First-principles data

NaPt3O6 in Cmmm | PBEsol | G-modulus: 69 GPa | elastic modulus (E): 184 GPa
orthorhombic BCoMo in No. 62 | r2SCAN | bare Drude plasma energy: 2.02 eV | minimum unscreened ħω_p over polarizations: 1.84 eV | solar absorptance of an opaque sample: 38 % | luminous transmittance of a 10 nm thick film: 14 % | average interband contribution to Im(ε) in the 800–2500 nm range: 53
Pna21 ZnGeN2(010) on I-4 Cu2ZnSnS4(100), fit 2 | r2SCAN+rVV10 with HSE06 band edges | valence-band offset (ZnGeN2 minus Cu2ZnSnS4): -1.74 eV | conduction-band offset (ZnGeN2 minus Cu2ZnSnS4): 0.191 eV
cubic F6FeNb in No. 225 | r2SCAN | formation energy per atom: -2.90 eV atom⁻¹
Bi2Sb in I4/mmm, (102) surface | r2SCAN+rVV10 | surface energy per unit area: 0.41 J m-2
orthorhombic Dy3Ga9Pd2 in No. 71 | r2SCAN | elastic constant C44: 75.0 GPa | elastic constant C55: 66.6 GPa | elastic constant C66: 63.2 GPa
LN-type O3SnZn, Cr dopant on a Sn site (Cr_Sn) | HSE06 | (2+/1+) level relative to the valence band maximum: 0.54 eV | (2+/1+) level's depth below the conduction band minimum: 2.60 eV | (1+/0) level relative to the valence band maximum: 0.78 eV | donor ionization energy (1+/0): 2.36 eV | acceptor ionization energy (0/1-): 1.59 eV | (0/1-) level's depth below the conduction band minimum: 1.55 eV
amorphous Si52B30Ca10La8 oxide | r2SCAN+rVV10 (remark: a learned potential made the glass) | harmonic heat capacity at 500 K: 0.870 kJ/(kg K) | harmonic heat capacity at 600 K: 0.927 kJ/(kg K)
rhombohedral C5Mo3SiZr3 in No. 160 | r2SCAN with the coupling to phonons | electronic specific heat coefficient γ calculated with r2SCAN: 13.97 mJ/(mol K²)
MgIn2GeN4 in I-42m | r2SCAN | In quadrupolar coupling magnitude: 54.3 MHz | highest pure quadrupole resonance frequency of indium: 9.05 MHz | Ge-site Vzz: 0.79 ×10²¹ V/m² | Ge quadrupolar asymmetry parameter ηQ: 0.00 | Ge quadrupolar coupling magnitude: 3.76 MHz | highest pure quadrupole resonance frequency of germanium: 0.626 MHz
tetragonal S4SrTiTl2 in No. 121 | r2SCAN+rVV10 | ρ: 5.37 g/cm^3 | cohesive energy per atom: 4.29 eV atom⁻¹
monoclinic Ba4CaO12U3 in No. 12 | r2SCAN+U shifted to the HSE06 gap | calculated excess of the optical onset over the energy gap: 0.06 eV | E_onset (direct absorption, α = 10/μm): 5.59 eV | absorption coefficient at 589 nm from direct transitions: 0.89 per μm | ideal solar cell efficiency for a 0.5 μm thick absorber with direct absorption only: 21.2 %
tetragonal Al5CoFe2 in No. 123 | r2SCAN (remark: the magnetic order is undecided) | total magnetic moment per atom: 0.08 μB per atom
tetragonal LaRu3Ta2 in No. 123 | r2SCAN | G-modulus: 63 GPa | elastic modulus (E): 168 GPa
rhombohedral Al2As3In3P2 in No. 160 | PET-OMat-S+D3(BJ) (machine-learned potential) | wavenumber of the lowest-lying optical phonon at the Brillouin zone centre (negative if imaginary): 32.19 cm^-1 | direction-averaged lattice contribution to the thermal conductivity at 300 K: 11.62 W/(m K) | κph(300 K) perpendicular to the c axis: 13.99 W/(m K) | c-axis component of the lattice thermal conductivity tensor at 300 K: 6.867 W/(m K) | mean κ_lat of the monoisotopic crystal at T = 300 K: 11.63 W/(m K)
CsRbMg2Bi2 in P4mm | HSE06 | calculated band-gap energy: 0.90 eV
monoclinic Cu2SiTe3 in No. 9 | r2SCAN+rVV10 and r2SCAN (remark: signs depend on the cell's orientation) | piezo coefficient d31: -0.8 pC/N | piezo coefficient d32: -1.2 pC/N | piezo coefficient d33: 2.9 pC/N | piezo coefficient d35: -0.6 pC/N
Sc4MgAu5 in P4/mmm | r2SCAN | N(EF) with SOC: 0.53 per eV per atom
tetragonal AlPd9Ta2 in No. 123 | r2SCAN | formation energy per atom: -0.50 eV atom⁻¹
monoclinic Ni6RuV2 in No. 12 | r2SCAN | magnetisation μ0M: 0.20 T | DOS spin polarization at EF: -35 %
amorphous Hf0.6Cu0.4 | r2SCAN (remark: a learned potential made the glass; this method failed its lab check) | κ_total at 300 K: 4.24 W/(m K) | ke (T = 300 K): 3.80 W/(m K) | lattice component of the thermal conductivity at 300 K: 0.44 W/(m K)
ScHfS3 in P-6c2 | r2SCAN | Fermi-level density of states: 0.21 per eV per atom
C12H10O2 in P21/c | r2SCAN+rVV10 | cell volume per atom: 9.7 A^3/atom; vs experiment: volume = 10.25 Å³/atom (150 K, diffraction)
trigonal RbSTl in No. 156 | r2SCAN | formation energy per atom: -0.85 eV atom⁻¹
CaZn2MnF8 in I-4 | r2SCAN+U | hole effective mass in the ab plane: 12 mₑ
trigonal S3SeTe4Zn8 in No. 156 | PBEsol | wavenumber of the lowest-lying optical phonon at the Brillouin zone centre (negative if imaginary): 22.96 cm^-1 | direction-averaged lattice contribution to the thermal conductivity at 300 K: 7.562 W/(m K) | κph(300 K) perpendicular to the c axis: 8.043 W/(m K) | c-axis component of the lattice thermal conductivity tensor at 300 K: 6.598 W/(m K) | mean κ_lat of the monoisotopic crystal at T = 300 K: 7.824 W/(m K)
tetragonal Al3B2Ru4 in No. 123 | r2SCAN | plasma frequency: 3.4 eV | vF,rms: 0.46 ×10⁶ m/s | ħω_ln: 24 meV | ħω̄_2: 32 meV | Eliashberg function moment 2∫ω α²F(ω) dω: 310 meV² | phonon energy ħω where cumulative λ(ω) reaches λ/2: 20 meV
vanadium dihydride (111) (Fm-3m) on a strontium oxide (100) (Fm-3m) substrate | r2SCAN+rVV10 | smallest cross-interface atomic separation: 2.00 Å | dipole potential step across the interface: 2.80 eV
monoclinic AuFeO in No. 8 | r2SCAN | mean Fe Bader volume: 9.7 Å^3 | mean Au Bader volume: 20.3 Å^3 | mean O Bader volume: 12.3 Å^3
monoclinic I6Mn2Ni in No. 12 | HSE06 | calculated minimum direct energy gap: 2.33 eV | calculated Eg^SOC: 2.17 eV
Cs3LiBr4 in Pnma | r2SCAN+rVV10 | Cs 5p electron count per atom (filled states): 6.0 | Cs 5p-band center vs. VBM (occupied states): -6.65 eV | Br 4p electron count per atom (filled states): 5.8 | Br 4p-band center vs. VBM (occupied states): -0.70 eV
monoclinic BiF6Mn in No. 12 | r2SCAN+U+rVV10 | formation energy per atom: -2.62 eV atom⁻¹